r²SCAN+U predicts that O₂V(R) has a K_0 of 264 GPa. In experiments on VO2 (monoclinic M1, P21/c), the bulk modulus is 213 GPa (300 K, high-pressure powder XRD).